DFT results

At the the RPA on the volume (on r2SCAN's orbitals) level, orthorhombic HfPt2Si (Cmcm) shows an equilibrium volume V0 within the random phase approximation (RPA) of 15.83 Å³ per atom. In experiments on NiSi (Pnma), the volume is 12.10 Å³/atom (diffraction). According to the RPA on the volume (on r2SCAN's orbitals), ε-FeSi-type NiSi has an equilibrium volume V0 within the random phase approximation (RPA) of 11.41 Å³ per atom.